Computed values

Compound	Symmetry	Method	Result	expt.
CaV2O6	C2/m	DFT (r2SCAN)	ω_max(Γ) without LO-TO splitting 937 cm^-1; dS/dΩ of the strongest Raman line within 120–400 cm⁻¹ 1231.7 10⁻⁹ per cm and steradian; Raman area ratio A_peak/A_total (strongest peak within 120–400 cm⁻¹ over full spectrum) 22 %; Raman efficiency summed over all non-longitudinal modes between 120 and 400 cm⁻¹ 3543.6 10⁻⁹ per cm and steradian	highest zone-centre phonon = 958 cm⁻¹ (powder, Raman spectroscopy)
CaB2O4	P2_1	DFT (r2SCAN)	ω_max(Γ) without LO-TO splitting 1158 cm^-1; strength of the most intense infrared absorption line from 770 to 1250 cm⁻¹, normalised to the whole-spectrum total 9 %; IR intensity of the strongest mode between 770 and 1250 cm⁻¹ 643 km/mol per formula unit; summed intensity of all IR-active modes within 770–1250 cm⁻¹ per unit volume 67.05 km/mol per Å³; position of the strongest infrared absorption line in the range 770 to 1250 cm⁻¹ 860 cm^-1	-